{"compound": "KCu5Si3", "space_group": "Cmcm, no. 63", "system": "(001) facet", "method": "r2SCAN", "vacuum work function [eV]": 2.40}
{"compound": "Y3Fe8Co", "space_group": "R-3m", "method": "r2SCAN", "product of resistivity and electron mean free path along the least favourable axis [×10⁻¹⁶ Ω m²]": 35.9, "transport spin polarization P_t [%]": 37}
{"compound": "Ag4Ta7(AsF6)F42", "space_group": "P1", "method": "HSE06", "theoretical E_g^SOC [eV]": 3.08}
{"compound": "PbSe3", "space_group": "P2_1/m, no. 11", "system": "hole carriers", "method": "r2SCAN + spin-orbit coupling", "remark": "The undoped crystal's own electrons and holes change the coefficient by 10 μV/K or more up to 10¹⁸ per cm³ at 300 K, up to 10¹⁹ at 600 K and up to 10²⁰ at 900 K, and the second set's often at heavier doping and lower temperature too. Those values hang on the gap, and on giving electrons and holes the same relaxation time. r2SCAN usually makes a gap too narrow. HSE06 gives these bands a gap of 0.39 eV", "thermoelectric power at 300 K and a carrier density of 1e+18 cm⁻³ [μV/K]": 509, "thermoelectric power at 300 K and a carrier density of 1e+19 cm⁻³ [μV/K]": 335, "thermoelectric power at 300 K and a carrier density of 1e+20 cm⁻³ [μV/K]": 158, "thermoelectric power at 300 K and a carrier density of 1e+21 cm⁻³ [μV/K]": 43}
{"compound": "BaCuPd2F8", "space_group": "P-1, no. 2", "method": "r2SCAN+U", "Ba 5p orbital occupancy per atom": 5.9, "centroid of the occupied Ba 5p PDOS (E_VBM = 0) [eV]": -11.03, "Cu 3d orbital occupancy per atom": 9.1, "centroid of the occupied Cu 3d PDOS (E_VBM = 0) [eV]": -4.01, "Pd 4d orbital occupancy per atom": 8.4, "centroid of the occupied Pd 4d PDOS (E_VBM = 0) [eV]": -1.30}
{"compound": "Ta5Mo2", "system": "(0001) film, about 13 Å thick ({111} on the underlying cubic axes), with W for the outermost Ta", "method": "HSE06", "average DOS within approximately ±0.2 eV of the Fermi level [states/eV per atom]": 0.676}
{"compound": "Tl2Co(H2P2O7)2·2H2O", "space_group": "P-1", "method": "r2SCAN+U", "single-crystal elastic constant C11 [GPa]": 62.4, "single-crystal elastic constant C12 [GPa]": 8.2, "single-crystal elastic constant C13 [GPa]": 9.6, "single-crystal elastic constant C22 [GPa]": 46.4, "single-crystal elastic constant C23 [GPa]": 13.5, "single-crystal elastic constant C33 [GPa]": 51.8}
{"compound": "K2OsBr6 (potassium hexabromoosmate)", "space_group": "I4/mmm, no. 139", "method": "r2SCAN+rVV10", "electron effective mass in the ab plane [m_0]": 5.2, "m_e* along c [m_0]": 2.8}
{"compound": "Y4Ta3NbO16", "space_group": "C2, no. 5", "method": "LDA", "remark": "doubtful: it includes the strain energy of another functional's geometry", "formation energy from the elements [eV atom⁻¹]": -3.71}
{"compound": "LaCuAsO", "space_group": "P4/nmm, no. 129", "method": "HSE06", "net magnetic moment μ [Bohr magnetons per atom]": 0.00}
{"compound": "MnB (manganese monoboride)", "space_group": "Cmcm, no. 63", "method": "r2SCAN", "theoretical E_gap [eV]": 0.00, "measured": "MnB (Pnma): band gap = 0 eV (a metal, no gap)"}
{"compound": "CaCu3Ga2Ta2O12", "space_group": "Pn-3", "method": "r2SCAN+U", "first-neighbor distance r(Cu–O) [Å]": 1.98, "first-neighbor distance r(Ga–O) [Å]": 1.98, "first-neighbor distance r(Ta–O) [Å]": 1.99, "first-neighbor distance r(Ca–O) [Å]": 2.63}
{"compound": "SnMoSe3Te", "space_group": "Pm, no. 6", "system": "nanosheet, 1-layer", "method": "LDA", "cleavage energy [J m⁻²]": 0.36}
{"compound": "Au6Ge2Bi", "space_group": "C2/m", "method": "r2SCAN", "optical reflectivity R at 450 nm [%]": 74, "optical reflectivity R at 550 nm [%]": 76, "optical reflectivity R at 633 nm [%]": 77, "optical reflectivity R at 650 nm [%]": 77}
{"compound": "K2GeAs2", "space_group": "Ibam, no. 72", "system": "aluminum dopant on a germanium site (AlGe), in the growth environment that most promotes this defect", "method": "r2SCAN+rVV10 with HSE06 band edges", "remark": "further charges may be stable", "defect formation energy of the +1 charge state for E_F at the valence band edge [eV]": 1.02, "defect formation energy of the -1 charge state for E_F at the valence band edge [eV]": 0.94}
{"compound": "AgCuAl2Te4", "space_group": "I-4, no. 82", "method": "HSE06", "theoretical E_gap [eV]": 2.13}
{"compound": "Ca2Au3InGe4", "space_group": "P-4m2", "method": "r2SCAN", "Ge 4s orbital occupancy per atom": 1.6, "occupied Ge 4s band center relative to the Fermi level [eV]": -8.67, "Ge 4p orbital occupancy per atom": 3.2, "occupied Ge 4p band center relative to the Fermi level [eV]": -3.48}
{"compound": "RbOCN (rubidium cyanate)", "space_group": "Ima2, no. 46", "method": "r2SCAN", "electron effective mass m* [m_0]": 0.57}
{"compound": "BaRu2Xe5F22", "space_group": "Fmmm", "method": "r2SCAN", "pressure coefficient of the highest-frequency mode [cm-1/GPa]": 2.5, "γ_i of the highest-frequency mode": 0.07, "minimum phonon Gruneisen parameter with a low-frequency cutoff of 50 cm-1": -0.01, "B [GPa]": 18}
{"compound": "BaIr2GaP", "space_group": "I4mm, no. 107", "system": "(001) facet, top layer Ba, then P", "method": "r2SCAN", "vacuum work function [eV]": 2.65}
{"compound": "amorphous carbon-hydrogen (51 at.% C and 49 at.% H, density 2.168 g/cm³)", "method": "r2SCAN+rVV10", "remark": "a learned potential made the glass; the glass is under strong stress", "pressure (p) [GPa]": 24.1}
{"compound": "SnO (tin monoxide)", "space_group": "Pmn2_1, no. 31", "system": "nitrogen dopant on an oxygen site (NO)", "method": "r2SCAN+rVV10 with HSE06 band edges", "(0/-) CTL below the CBM [eV]": 1.86}
{"compound": "SrCu2O3", "space_group": "Pmmn", "method": "BEEF-vdW", "average volume per atom [A^3/atom]": 14.0}
{"compound": "C6H3N3O2S", "space_group": "P2_1/c, no. 14", "method": "r2SCAN+rVV10", "C 2p orbital occupancy per atom": 2.7, "centroid of the occupied C 2p PDOS (E_VBM = 0) [eV]": -4.59, "H 1s orbital occupancy per atom": 0.7, "centroid of the occupied H 1s PDOS (E_VBM = 0) [eV]": -5.25, "O 2p orbital occupancy per atom": 4.4, "centroid of the occupied O 2p PDOS (E_VBM = 0) [eV]": -3.00}
{"compound": "CsPF4", "space_group": "C2, no. 5", "method": "DD-r2SCANH", "theoretical E_g (direct) [eV]": 8.896}
{"compound": "ScTi2Co9", "space_group": "R-3m, no. 166", "method": "r2SCAN", "average volume per atom [A^3/atom]": 12.6}
{"compound": "L21 Co2TaGa", "method": "r2SCAN", "spontaneous magnetization [T]": 0.45, "electron spin polarisation at ε_F [%]": 100}
{"compound": "alpha-Sr2Cu(BO3)2", "system": "(21-1) facet, top layer O (out of BO2), then O (out of BO), B (out of BO), BO (out of BO2) and Sr2O2", "method": "r2SCAN", "energy of occupied surface states above the valence band maximum [eV]": 0.17, "scalar surface stress ½ Tr f (positive if tensile) [N/m]": 0.1}
{"compound": "a-Si0.5K0.3Na0.2O1.25", "method": "r2SCAN+rVV10", "remark": "a learned potential made the glass; this method failed its lab check; its conductivities tend to be low", "Allen-Feldman thermal conductivity at 100 K [W/(m·K)]": 0.383, "Allen-Feldman thermal conductivity at 150 K [W/(m·K)]": 0.482, "Allen-Feldman thermal conductivity at 200 K [W/(m·K)]": 0.544, "Allen-Feldman thermal conductivity at 250 K [W/(m·K)]": 0.586, "Allen-Feldman thermal conductivity at 400 K [W/(m·K)]": 0.661, "Allen-Feldman thermal conductivity at 500 K [W/(m·K)]": 0.689}
{"compound": "P63/mmc La(0001) on Fd-3m C(111)", "method": "r2SCAN+rVV10", "closest atomic contact across the interface [Å]": 2.32}
{"compound": "xenotime-type lutetium phosphate", "system": "at p = 4 GPa", "method": "BEEF-vdW", "average volume per atom [A^3/atom]": 11.6, "measured": "LuPO4 (I41/amd) at ambient pressure: volume = 11.45 Å³/atom (diffraction)"}
{"compound": "vacancy-ordered double perovskite cesium tellurium chloride", "space_group": "Fm-3m, no. 225", "method": "LC-ωPBE", "average volume per atom [A^3/atom]": 33.4, "measured": "volume = 31.69 Å³/atom (diffraction)"}